Measured properties

[experimental] MgPr (CsCl type, Pm-3m, 2 atoms per cell): conventional cell volume = 58.77 Å³
[experimental] Pr2SnS5 (Pbam, 16 atoms per cell, 293 K, diffraction): conventional cell volume = 346 Å³
[experimental] CeB2Ir2C (I4/mmm, 12 atoms per cell, diffraction): conventional cell volume = 153.4 Å³
[experimental] Zn4B6O13 (I-43m, 46 atoms per cell, 60 K, diffraction): conventional cell volume = 417.3 Å³
[experimental] HoN (Fm-3m, Z = 4, powder): conventional cell volume = 115.5 Å³
[experimental] TbFeSi (PbFCl type, P4/nmm, 6 atoms per cell): conventional cell volume = 107.2 Å³
[experimental] CsCdN3O6 (R3, hexagonal axes, Z = 3, diffraction): conventional cell volume = 487.4 Å³
[experimental] CrB2 (P6/mmm, Z = 1, powder, 300 K, X-ray diffraction): conventional cell volume = 23.45 Å³
[experimental] LuSe (Fm-3m, Z = 4, diffraction): conventional cell volume = 173.4 Å³
[experimental] SrTl2Pd (Cmcm, 16 atoms per cell, 273 K, diffraction): conventional cell volume = 403.3 Å³
[experimental] VC (fcc, Fm-3m, 8 atoms per cell): conventional cell volume = 73.56 Å³
[experimental] Tm (hcp, P63/mmc, 2 atoms per cell): conventional cell volume = 60.2 Å³
[experimental] Pd4S (tetragonal, Pd4Se type, P-421c, 10 atoms per cell): conventional cell volume = 146.2 Å³
[experimental] SiC (6H, P63mc, 12 atoms per cell): conventional cell volume = 123.3 Å³
[experimental] C5H8O2S (P-1, 32 atoms per cell, 193 K, diffraction): conventional cell volume = 302.8 Å³
[experimental] Ca2P2H4O9 (P-1, 34 atoms per cell, diffraction): conventional cell volume = 379.9 Å³
[experimental] BaTiSi3O9 (benitoite, low-pressure hexagonal, P-6c2, 28 atoms per cell, single crystal, 294 K, single-crystal X-ray diffraction): conventional cell volume = 372.5 Å³
[experimental] RbCd4As3 (R-3m, hexagonal axes, 24 atoms per cell, 200 K, diffraction): conventional cell volume = 640.8 Å³
[experimental] LiAlSi (MgAgAs type, F-43m, 12 atoms per cell): conventional cell volume = 207.7 Å³
[experimental] YbSe2 (Cu2Sb type, P4/nmm, 6 atoms per cell): conventional cell volume = 128.5 Å³
[experimental] Ta3Br7 (Cmce, 80 atoms per cell, diffraction): conventional cell volume = 2144 Å³
[experimental] USi2 (β, hexagonal, P6/mmm, Z = 1, X-ray diffraction): conventional cell volume = 54.12 Å³
[experimental] Ca2CdAs2 (Cmc21, Z = 4, 296 K, diffraction): conventional cell volume = 508.8 Å³
[experimental] Ca5Ag3 (tetragonal, I4/mcm, Z = 4): conventional cell volume = 970.1 Å³
[experimental] CuTh2 (C16, I4/mcm, Z = 4): conventional cell volume = 304.7 Å³
[experimental] HfRhSn (Fe2P type, P-62m, Z = 3): conventional cell volume = 165.9 Å³
[experimental] AgNd3SiSe7 (hexagonal, P63, 24 atoms per cell): conventional cell volume = 582.9 Å³
[experimental] KInBr4 (Pnna, Z = 4, diffraction): conventional cell volume = 851.9 Å³
[experimental] BiH13C4SI5N (Pna21, Z = 4, 293 K, diffraction): conventional cell volume = 1752 Å³
[experimental] PaAs2 (P4/nmm, 6 atoms per cell, diffraction): conventional cell volume = 128 Å³
[experimental] Li2GeTeO6 (R3, hexagonal axes, 30 atoms per cell, single crystal, 273 K, single-crystal X-ray diffraction): conventional cell volume = 309.9 Å³
[experimental] Cs (bcc, Im-3m, 2 atoms per cell, 0 K): conventional cell volume = 220.9 Å³